| composition | conventional cell volume [Å³], experimental |
|---|---|
| C7H4Br (C2/c, Z = 8, 223 K, diffraction) | 1100 |
| MnGd3GaS7 (P63, Z = 2) | 495 |
| Ba3Al3As5 (rhombohedral, R-3c, hexagonal axes, Z = 18, 200 K) | 5760 |
| Rb2Te (Fm-3m, 12 atoms per cell, powder) | 612 |